{"compound": "TaZn7", "space_group": "Fm-3m", "method": "GGA-PBEsol", "lowest optical phonon at the zone centre (negative if imaginary) [cm⁻¹]": 18.41}
{"compound": "Li2(NH3)Te(10-10) slab", "space_group": "P3m1", "method": "r²SCAN+rVV10", "surface semilocal electron affinity [eV]": 1.18, "surface semilocal ionisation energy [eV]": 4.02}
{"compound": "CaIrCu", "space_group": "Imma", "method": "r²SCAN", "reflectance (450 nm) [%]": 56, "reflectance (550 nm) [%]": 55, "reflectance (633 nm) [%]": 60, "reflectance (650 nm) [%]": 60}
{"compound": "Fe2Ga2Ge", "space_group": "C2/m", "method": "GGA-PBEsol", "remark": "not the ground state", "volume [Å³ per atom]": 13.7}
{"compound": "Co2MnGe(111) (Fm-3m) on YSF(0001) (P6_3/mmc)", "method": "r²SCAN+rVV10", "shortest distance across [Å]": 1.91, "interface dipole [eV]": -0.524}
{"compound": "SnGe4S2Te3", "space_group": "R3m", "system": "(11-20) surface, 4.1 Å film", "method": "GGA-PBEsol", "surface ionization energy [eV]": 4.82}
{"compound": "stannite-type Cu2CdSnTe4", "system": "uniaxially strained by +2.25% along [100]", "method": "r²SCAN+rVV10", "volume [Å³ per atom]": 29.9}
{"compound": "TaWSSe3", "space_group": "P-3m1", "system": "at p = 6 GPa", "method": "r²SCAN+D3(BJ)-ATM+SOC", "density of states within about 0.4 eV of the Fermi level [states/eV per atom]": 0.311}
{"compound": "InAlN2", "space_group": "Pna2_1", "method": "r²SCAN", "electronic permittivity": 5.49, "ionic permittivity": 4.71, "refractive index": 2.34, "birefringence": 0.067, "reflectance below the gap": 0.161, "electronic polarisability [Å³ per formula unit]": 7.28}
{"compound": "OsRh on amorphous HfSiO4", "method": "r²SCAN with HSE06 band edges", "remark": "a learned potential made the glass; doubtful", "hole barrier [eV]": 3.91}
{"compound": "Y5ZrAs6", "space_group": "C2/m", "method": "r²SCAN", "width of hyperbolic range [eV]": 0.00, "mean interband ε2 from 800 to 2500 nm": 3.8}
{"compound": "InNbO3", "system": "neutral In vacancy in a sheet, 30-atom cell", "method": "r²SCAN+rVV10", "net spin moment of the cell [μB]": 1}
{"compound": "C11H19NO8", "space_group": "P21", "method": "r²SCAN+rVV10", "field gradient Vzz (N) [×10²¹ V/m²]": 0.53, "field gradient's asymmetry (N)": 0.19, "quadrupole coupling size (N) [MHz]": 0.261, "highest NQR line (N) [MHz]": 0.208}
{"compound": "SrHfO3(010) (Pnma) grown on ThOS(001) (P4/nmm)", "method": "r²SCAN+rVV10 with HSE06 band edges", "valence offset (film less substrate) [eV]": -0.258, "conduction offset (film less substrate) [eV]": 3.64}
{"compound": "NiSi2/Si(111) stack, with segregated Ga", "method": "r²SCAN", "interface energy [J/m²]": 0.31}
{"compound": "Cr4AlTe8(001) slab", "space_group": "F-43m", "system": "16.6 Å slab", "method": "GGA-PBEsol", "density of states within about 0.2 eV of the Fermi level [states/eV per atom]": 0.260, "spin polarisation near the Fermi level [%]": 81.72, "largest spin moment on one atom [μB]": 2.934}
{"compound": "C2HgN2S2", "space_group": "C2/m", "lab value": "volume = 20.12 Å³/atom (diffraction)", "method": "rev-vdW-DF2", "volume [Å³ per atom]": 19.5}
{"compound": "Zr4In3", "space_group": "P6/mmm", "method": "r²SCAN", "bulk modulus [GPa]": 105}
{"compound": "Hf2N (dihafnium nitride)", "space_group": "I4_1/amd", "method": "TM", "formation energy [eV per atom]": -1.32}
{"compound": "LaY3", "space_group": "Cmcm", "method": "r²SCAN", "remark": "metallic, and in good metals electrons carry most of the heat", "bulk over shear modulus": 1.54, "longitudinal sound speed [km/s]": 3.67, "transverse sound speed [km/s]": 2.16, "mean sound speed [km/s]": 2.40, "Debye temperature [K]": 218, "minimum lattice thermal conductivity [W/(m K)]": 0.42}
{"compound": "Er2MgSe4", "space_group": "Fd-3m", "system": "Se vacancy", "method": "DD-RSH-CAM", "remark": "further charges may be stable; 4f levels left out", "transition level above valence band (+2/0) [eV]": 2.37, "transition level below conduction band (+2/0) [eV]": 0.26}
{"compound": "CeCr4S8", "space_group": "R-3m", "method": "r²SCAN", "calculated band gap [eV]": 0.16}
{"compound": "Cu2MnGeS4", "space_group": "I-42m", "method": "r²SCAN", "rms displacement at 298 K (S, c) [Å]": 0.096, "rms displacement at 298 K (S, perpendicular to c) [Å]": 0.097}
{"compound": "YCuSe2", "space_group": "C2/m", "method": "r²SCAN", "formation energy [eV per atom]": -1.43}